Computed values

formula; space group; method; result; expt.
Rb2SnBr5Cl; Cm; vdW-DF3-opt2; "mass per unit volume 4.15 g cm⁻³; decomposition energy (negative if stable) 3 meV/atom"; -
AgTaO3; No. 140; r²SCAN; V/N 12.2 Å^3/atom; AgTaO3 (R3c): volume = 12.10 Å³/atom (diffraction)
PbGe2S3; No. 14; r2SCAN+rVV10; theoretical Eg 1.50 eV; -
WC-type NbN; P-6m2; optB88-vdW; V/N 11.1 Å^3/atom; volume = 10.44 Å³/atom (diffraction)
TmAu3; No. 59; r²SCAN; average Au 4f7/2 screening shift 0.05 eV; -
anatase-type SnO2; I41/amd; r²SCAN; V/N 13.6 Å^3/atom; SnO2 (P42/mnm): volume = 11.91 Å³/atom (diffraction)
BaZnSb2; No. 139; r²SCAN; "mass per unit volume 6.11 g cm⁻³; decomposition energy (negative if stable) 11 meV/atom; cohesive energy (E_coh) 2.89 eV per atom; density of states at the Fermi level 0.13 per eV per atom"; density = 6.12 g/cm³ (SrZnBi2 type, single crystal, X-ray density, X-ray diffraction)
tetragonal PbTiO3; -; PBE; theoretical Eg 1.76 eV; -
CsSnAs3O6; No. 146; r²SCAN; formation enthalpy -1.40 eV per atom; -
AlN; -; PBEsol+D3(BJ); V/N 10.4 Å^3/atom; volume = 10.43 Å³/atom (diffraction)
ordered In0.75Al0.25P; No. 215; WC; CBM effective mass 0.11 m_e; -
ordered ZnS0.5Te0.5; No. 160; GLLB-SC; CBM effective mass 0.16 m_e; -